Computed values

We ran HSE06 on InO4Ru [P21/c, no. 14] and found that its bulk modulus in HSE06 is 206 GPa, its shear modulus in HSE06 is 90 GPa and its Young's modulus in HSE06 is 235 GPa.

When LiO4RbZn3 [Cm, no. 8] is calculated with HSE06, the bulk modulus in HSE06 is 90.3 GPa, the shear modulus in HSE06 is 44 GPa and the Young's modulus in HSE06 is 115 GPa.

When kieserite (MgSO4·H2O) is calculated with HSE06, the bulk modulus in HSE06 is 54 GPa, the shear modulus in HSE06 is 34 GPa and the Young's modulus in HSE06 is 83 GPa. Experimentally, it has a bulk modulus of 48.1 GPa (high-pressure XRD).

When eta-uranyl oxide is calculated with HSE06, the bulk modulus in HSE06 is 89 GPa, the shear modulus in HSE06 is 44 GPa and the Young's modulus in HSE06 is 114 GPa.